Simulation summary

PtSe2 (R-3m) was studied in r2SCAN+rVV10, where its root-mean-square displacement of platinum along the c axis at 298 K equals 0.129 Å, its root mean square atomic displacement (Pt, ⊥ c, 298 K) equals 0.070 Å, its root-mean-square displacement of selenium along the c axis at 298 K equals 0.128 Å and its root mean square atomic displacement (Se, ⊥ c, 298 K) equals 0.086 Å.
Within r2SCAN+rVV10, trigonal ZrTe2(0001) on top of trigonal HfSe2(0001) is found to have a shortest film–substrate distance of 3.57 Å and an interface dipole of -0.124 eV.
Cu on Si's site in amorphous Si2N2O (mean over sites) was studied in DFT (r2SCAN) (remark: the same calculation in HSE06 failed its lab check in oxides; a learned potential made the glass), where its (−1/0) level relative to the valence band maximum equals 0.43 eV and its (−2/−1) level relative to the valence band maximum equals 1.76 eV.
C4H4Br4O4Pb3 (Pbcn) was studied in hybrid DFT (HSE06), where its theoretical direct gap Eg^dir equals 4.19 eV, its theoretical band-gap energy (incl. SOC) equals 3.54 eV and its theoretical min. direct gap (incl. SOC) equals 3.54 eV. When it is measured, the optical gap is 3.71 eV (at an unstated temperature, from a Tauc plot of absorption).
IrS2 (Pnma) was studied in HSE06 with spin–orbit coupling, where its intrinsic Seebeck coefficient at 600 K with DOS scattering equals -417 uV/K.
The (112) facet of Mn3Ga intermetallic (I4/mmm) was studied in DFT (r2SCAN), where its E_surf equals 1.4 J/m2.
CsH4F5 (I41/a) was studied in DFT (r2SCAN), where its average QTAIM atomic volume of Cs equals 36.1 Å^3, its average QTAIM atomic volume of H equals 1.0 Å^3 and its average QTAIM atomic volume of F equals 19.0 Å^3.
ScRhZn intermetallic (P-62m) was studied in DFT (r2SCAN), where its resistivity–mean free path product along the worst axis equals 18.3 ×10⁻¹⁶ Ω m².
lithium peroxide (LiO) (P42/mnm) was studied in DFT (r2SCAN) (remark: doubtful: two programs disagree under PBEsol), where its lowest Γ-point phonon frequency excluding acoustic modes (imaginary reported as negative) equals 123.2 cm⁻¹.
Within DFT (r2SCAN), Hf5TaRu6 (Immm) is found to have an interband part of Im ε(ω) at a photon energy of 0.5 eV of 44, an interband part of Im ε(ω) at a photon energy of 0.75 eV of 35, an interband part of Im ε(ω) at a photon energy of 1 eV of 26, an interband part of Im ε(ω) at a photon energy of 1.25 eV of 21, an interband part of Im ε(ω) at a photon energy of 1.5 eV of 19 and an interband part of Im ε(ω) at a photon energy of 2 eV of 22.
La3As2Se (Immm) was studied in hybrid DFT (HSE06), where its ΔEf equals -2.0 eV atom⁻¹.
Within DFT (r2SCAN), the nickel antimonide Ni7Sb3 (C2/m) is found to have a resistivity–mean free path product along the worst axis of 21.1 ×10⁻¹⁶ Ω m².
Within DFT (r2SCAN), La8In (C2/m) is found to have an unscreened Drude plasma energy of 2.84 eV, a smallest principal Drude plasma energy ħω_p of 2.63 eV, a lowest plasmon frequency of 9.55 eV, a −ε′/ε″ (633 nm) of 0.62, a solar energy absorption of an opaque layer of 29 % and a daylight transmittance of a 10 nm film of 19 %.
Within DFT-PBEsol, Al2SbAs (P4/mmm) (-1.2% uniaxial strain along [110]) is found to have a theoretical band-gap energy of 0.0 eV.
Within r2SCAN+rVV10, cesium calcium bromide (CsCaBr3) (I4/mcm) is found to have a Cs-site Vzz of -2.39 ×10²¹ V/m², a Cs quadrupolar asymmetry parameter ηQ of 0.00, a size of the Cs NMR quadrupolar coupling CQ of 0.198 MHz, a highest ν_NQR(Cs) of 0.042 MHz, a Ca-site Vzz of 0.30 ×10²¹ V/m² and a Ca quadrupolar asymmetry parameter ηQ of 0.00.
Within DFT (r2SCAN), Co4Ni3 intermetallic (Immm) is found to have a plasma frequency of 6.78 eV, a r.m.s. Fermi speed of 5.12 ×10⁵ m/s, a product of resistivity and mean free path of 7.37 ×10⁻¹⁶ Ω m², a smallest principal plasma frequency of 6.24 eV, a highest plasma frequency ωp in any direction of 7.53 eV and a ρ × λ (best axis) of 5.54 ×10⁻¹⁶ Ω m².
P4/mmm MnPt(110) on P6/mmm Li3N(10-10) was studied in r2SCAN+rVV10 with HSE06 band edges (remark: this method failed a lab check: a barrier's change between two metals on one substrate), where its electron barrier height equals 0.388 eV and its hole barrier height equals 1.62 eV.
tetragonal BiOI(001) on top of cubic CdTe(100) was studied in r2SCAN+rVV10, where its work of separation equals 0.19 J/m2 and its shortest film–substrate distance equals 3.47 Å.
Within r2SCAN shifted to the HSE06 gap, SrAlB3O7 (Cmme) is found to have a direct absorption onset at α = 1 μm⁻¹ of 7.75 eV, a theoretical absorption threshold measured from the band-gap energy of 0.31 eV, a direct absorption onset at α = 10 μm⁻¹ of 9.81 eV, an absorption coefficient at 589 nm from direct transitions of 0.00 per μm and an ideal solar cell efficiency for a 0.5 μm thick absorber with direct absorption only of 0.0 %.
Within DFT (r2SCAN), Sr3MgAg3 intermetallic (C2/m) is found to have a plasma frequency of 3.06 eV, a r.m.s. Fermi speed of 4.63 ×10⁵ m/s, a product of resistivity and mean free path of 26.6 ×10⁻¹⁶ Ω m², a smallest principal plasma frequency of 2.62 eV, a highest plasma frequency ωp in any direction of 3.34 eV and a ρ × λ (best axis) of 22.1 ×10⁻¹⁶ Ω m².
Ta3Pt4 intermetallic (I4/mmm) was studied in DFT (r2SCAN), where its spectral reflectance R(λ) at 450 nm equals 55 %, its spectral reflectance R(λ) at 550 nm equals 49 %, its spectral reflectance R(λ) at 633 nm equals 46 % and its spectral reflectance R(λ) at 650 nm equals 47 %.
the zinc chromium oxide Zn3Cr3O8 (R-3m) was studied in r2SCAN+U, where its ε′(633 nm) equals 4.2 and its dielectric loss factor ε″ at 633 nm wavelength equals 0.42.
Within r2SCAN+rVV10, the rubidium lithium indium chloride RbLi2InCl6 (R-3) is found to have an E_hull of 15 meV per atom, an E_coh of 3.37 eV atom⁻¹ and a density ρ of 2.60 g cm⁻³.
La3SbO4Cl4 (Pmm2) was studied in r2SCAN shifted to the HSE06 gap, where its direct absorption onset at α = 1 μm⁻¹ equals 4.94 eV, its theoretical absorption threshold measured from the band-gap energy equals 0.24 eV, its direct absorption onset at α = 10 μm⁻¹ equals 5.35 eV, its absorption coefficient at 589 nm from direct transitions equals 0.00 per μm and its ideal solar cell efficiency for a 0.5 μm thick absorber with direct absorption only equals 0.0 %.
Within r2SCAN+rVV10, Bi2O2(C4O4) (C2/m) is found to have a mean net atomic charge of Bi from Bader analysis of 1.99 e, a mean net atomic charge of C from Bader analysis of 0.87 e and a mean net atomic charge of O from Bader analysis of -1.25 e.
amorphous Hf63Zr27Y10 oxide was studied in r2SCAN+rVV10 (remark: a learned potential made the glass), where its amorphous limit of thermal conductivity (Cahill–Pohl) at 300 K equals 0.95 W m-1 K-1, its high-temperature minimum thermal conductivity (Cahill model) equals 1.1 W m-1 K-1, its compressional wave velocity equals 4.97 km/s and its transverse speed of sound equals 2.65 km/s.
Within DFT (r2SCAN), Rb2XeF8 (Imm2) is found to have a Rb-site Vzz of -6.48 ×10²¹ V/m², a Rb quadrupolar asymmetry parameter ηQ of 0.55, a size of the Rb NMR quadrupolar coupling CQ of 20.9 MHz, a highest ν_NQR(Rb) of 11.0 MHz, a Xe-site Vzz of -4.99 ×10²¹ V/m² and a Xe quadrupolar asymmetry parameter ηQ of 0.71.
Within DFT (r2SCAN), the (0001) facet of Zr6FeAl2 intermetallic (P-62m) (outermost layer half a plane of Zr3Fe, subsurface Zr3Al2) is found to have a sphere-integrated magnetisation of the outermost iron atoms of 2.38 μB.
NbSiSb (P4/nmm) was studied in mBEEF, where its volume equals 18 Å³ per atom.
Within DFT (r2SCAN), samarium phosphate (SmPO4) (P21/c) is found to have a Sm root mean square displacement (1D RMSD) at 0 K of 0.031 Å, a P root mean square displacement (1D RMSD) at 0 K of 0.038 Å and an O root mean square displacement (1D RMSD) at 0 K of 0.056 Å.
CuAlC4N4 (P-43m) was studied in DFT-PBEsol, where its lowest Γ-point phonon frequency excluding acoustic modes (imaginary reported as negative) equals 71.66 cm⁻¹, its orientationally averaged electronic relative permittivity εr,∞ equals 2.880, its n∞ (orientational average) equals 1.697 and its birefringence Δn (ne − no) equals 0.000.
the lithium titanium telluride LiTi2Te4 (P-3m1) was studied in r2SCAN+rVV10 (remark: the magnetic order is undecided), where its net magnetization equals 0.1 Bohr magnetons per atom.